DFT results

1. cubic ZnSe(110)/cubic GaAs(110): r2SCAN+rVV10 with HSE06 band edges valence band lineup (ZnSe measured from GaAs) -1.01 eV [measured: the interface of GaAs with ZnSe: valence band offset = 0.96 eV (in size)]
2. RbLaHgS3 (#63): HSE06 hybrid DFT calculated smallest direct gap 2.79 eV, calculated band gap with SOC 2.77 eV, calculated min. direct gap (incl. SOC) 2.77 eV
3. ScInN (Sc content 93.8%) (#225), randomly substituted solid solution: HSE06 hybrid DFT calculated energy band gap 1.22 eV
4. Sc4SnTe3 (I4/mmm): r2SCAN+rVV10 free-carrier plasma energy without interband screening 3.86 eV, lowest principal unscreened plasma frequency 3.43 eV, lowest plasmon frequency 16.24 eV, solar absorptance of an opaque sample 58 %, daylight transmission at 10 nm thickness 39 %, energy width ΔE of the hyperbolic window 0.00 eV
5. Mg2CdZnSe4 (I-42m): r2SCAN and r2SCAN+rVV10 largest linear electro-optic coefficient 1.99 pm/V, maximum electro-optic figure of merit n³r 23.8 pm/V, maximum electro-optic figure of merit n³r/ε (ε along the field) 2.98 pm/V
6. beta-ZrSi (#63): MACE-MPA-0 (machine-learned potential) atomic volume 17.6 Å3/atom [measured: volume = 17.49 Å³/atom (diffraction)]
7. Na3AgHf2Se6 (C2/m): r2SCAN meta-GGA energy above hull (E_hull) 19 meV per atom, cohesion energy 4.18 eV per atom, density ρ 5.96 g/cm3, SOC-corrected formation energy -1.341 eV per atom
8. Gd3Mn2C6 (#176), Mössbauer signal from 155Gd nuclei: r2SCAN meta-GGA Gd Mössbauer isomer shift with respect to a source in SmPd3 0.53 mm/s, quadrupolar coupling constant at the Gd nucleus 1.28 mm/s, electric field gradient Vzz at Gd 2.91 ×10²¹ V/m², quadrupole asymmetry parameter for gadolinium 0.35
9. Pr5Mg41 (I4/m): r2SCAN meta-GGA average QTAIM charge of Pr 1.00 e, average QTAIM charge of Mg -0.05 e
10. SrYZn2Ga2(11-20) slab (#164), film thickness 8.9 Å: HSE06 hybrid DFT calculated energy band gap 0.00 eV
11. ZnRhF5(001) slab (#15), outermost layer half a layer of Rh, subsurface F: r2SCAN meta-GGA surface energy per unit area 0.43 J m⁻²
12. Sc2Ru3In (#65): DFT (PBEsol) lowest Γ-point phonon frequency excluding acoustic modes (imaginary reported as negative) 85.61 cm-1, dimensionless electron–phonon coupling λel-ph 0.411, electron mean free path at 300 K 5.685 nm
13. 4H-SiC, complex of a Si vacancy and a substitutional Al impurity at the Si site: HSE06 hybrid DFT (remark: Al_Si–v_Si(-4) may not be converged; Al_Si–v_Si can rearrange into a lower defect; v_Si can rearrange into a lower defect) complex binding energy for Al_Si^{-} + V_Si^{3-} ⇌ (Al_Si-V_Si)^{4-} (positive if bound) -1.16 eV
14. Sr3In8Al3 (#71): r2SCAN meta-GGA ρλ along the worst axis 28.0 ×10⁻¹⁶ Ω m²
15. Ag2Ta2Se5 (#14): r2SCAN+rVV10 atomic volume 22.2 Å3/atom
16. Sr3Ti2ZrO9 (#164), biaxial ε∥ = +1.2%, (0001) plane: evGW@r2SCAN calculated energy band gap 4.65 eV
17. Cs3Y3NpSe8 (#166): r2SCAN+rVV10 E_form -1.97 eV per atom
18. Ge(SO3)2 (#14): r2SCAN meta-GGA first-neighbor distance r(S–O) 1.55 Å, first-neighbor distance r(Ge–O) 1.88 Å
19. Ni3AgO (#221): r2SCAN meta-GGA absorption cross section per unit volume of a small sphere in water from 400 to 700 nm 16 μm²/μm³, absorption cross section per unit volume of a small sphere in water from 700 to 1350 nm 8.4 μm²/μm³
20. cubic SiGe(110) covered by tetragonal CuInS2(110): r2SCAN+rVV10 ideal work of separation 1.97 J m⁻², shortest film–substrate distance 2.23 Å, interfacial dipole -0.274 eV
21. AcWO4F (#12): r2SCAN meta-GGA E_form -3.16 eV per atom
22. BaAg2SnTeS3 (#1): r2SCAN+rVV10 45 component of the elastic stiffness tensor in Voigt notation 0.6 GPa, 46 component of the elastic stiffness tensor in Voigt notation 0.3 GPa, 56 component of the elastic stiffness tensor in Voigt notation -6.5 GPa
23. PbO (#62): r2SCAN+rVV10 shear modulus G 9.9 GPa, elastic modulus (E) 26.6 GPa, lateral contraction ratio ν 0.34, density ρ 9.87 g/cm3, bulk modulus −V(∂P/∂V) 24.9 GPa, universal anisotropy index A^U 7.9 [measured: PbO (phase not stated): density = 9.5 g/cm³ (given as relative density), bulk modulus = 23.1 GPa]
24. Pd3Zn2Al2 (#166): r2SCAN meta-GGA magnitude of e²qQ/h at the Al site 9.62 MHz, highest pure quadrupole resonance frequency of aluminum 2.88 MHz
25. AgZn2AlSe4 (#82): HSE06 hybrid DFT net spin moment 0.00 Bohr magnetons per atom
26. Na4AgF5 (#71): HSE06 hybrid DFT calculated energy band gap 3.68 eV
27. Y2(CO3)3 (#199), substitutional La impurity at the Y site, in the growth limit that most favours this defect: r2SCAN with HSE06 band edges ΔEf(q = 0) with the Fermi energy at the VBM 0.13 eV, ΔEf(q = -1) with the Fermi energy at the VBM 6.83 eV, ΔEf(q = -2) with the Fermi energy at the VBM 13.03 eV, ΔEf(q = -3) with the Fermi energy at the VBM 19.98 eV, ΔEf(q = -4) with the Fermi energy at the VBM 27.84 eV
28. Cu2MnSiSe4 (Pmn21), (010) surface, ending in 2 Se over 2 Cu, from the bulk band edges: r2SCAN meta-GGA surface ionisation energy 5.07 eV
29. Mn2FeRh9 (P4/mmm): r2SCAN meta-GGA Fermi-level DOS projected onto Mn 3d orbitals (per eV per Mn atom) 0.47, Fermi-level DOS projected onto Fe 3d orbitals (per eV per Fe atom) 0.34, Fermi-level DOS projected onto Rh 4d orbitals (per eV per Rh atom) 0.96
30. monolayer SnSe2 stacked on monolayer SnS: r2SCAN+rVV10 with HSE06 band edges (remark: unreliable, as it has next to no gap; this method failed a lab check: barrier for holes) valence band lineup (SnS measured from SnSe2) 0.817 eV
31. SiH3Br (#36): HSE06+D3 calculated energy band gap 6.08 eV
32. Sr3CdPdO6 (R-3c): r2SCAN meta-GGA electric field gradient Vzz at O 10.7 ×10²¹ V/m², quadrupole asymmetry parameter for oxygen 0.45, magnitude of e²qQ/h at the O site 6.62 MHz, highest pure quadrupole resonance frequency of oxygen 1.91 MHz